Simulation summary

| Crystal | Space group | Theory | Bulk modulus [GPa] | observed |
|---|---|---|---|---|
| C5H9LiO2 | P21/c | r2SCAN+rVV10 | 13 | - |
| CsZnScF₆ | P312 | PBEsol | 32 | - |
| BaAuZnGe₂ | I4mm | MACE-MPA-0 (machine-learned potential) | 57 | - |
| La8PtSn2 | C2/m | r2SCAN | 40 | - |
| natisite-type lithium vanadyl silicate | - | r2SCAN | 114 | bulk modulus 99 GPa (single crystal, 295 K, high-pressure single-crystal XRD to 8.5 GPa) |
| SrPd2Bi2 | P21/m | r2SCAN+rVV10 | 75 | - |
| YMnRhGe2 | I-4m2 | r2SCAN | 121 | - |
| HgReO4 | P21/c | r2SCAN+rVV10 | 26 | - |
| Rb₂SBr₄ | I4/mmm | PET-OMat-S (machine-learned potential) | 8 | - |
| LaScPt₂ | R3̄m | r2SCAN | 94 | - |
| Y3GaO6 | Cmc21 | r2SCAN+rVV10 | 154 | - |
| YCuSnSeS₂ | Cc | r2SCAN | 43 | - |
| TaWCo₆ | P6̄m2 | r2SCAN | 230 | - |
| Sc₂Ru₃Ir | P6₃/mmc | r2SCAN | 214 | - |
| zirconium(III) bromide | P6₃/mcm | r2SCAN+rVV10 | 16 | - |
| InAs₃ | R3̄m | r2SCAN | 49 | - |